Q: What does r2SCAN give for Rb2SiP4O13 (P-1)?
A: The volume is 14 Å³/atom.
As measured, it has a volume of 13.85 Å³/atom (diffraction).

Task: estimate the SevenNet-0 (machine-learned potential) result for Gd2CN2O2 (P-3m1).
Answer: volume 15 Å³/atom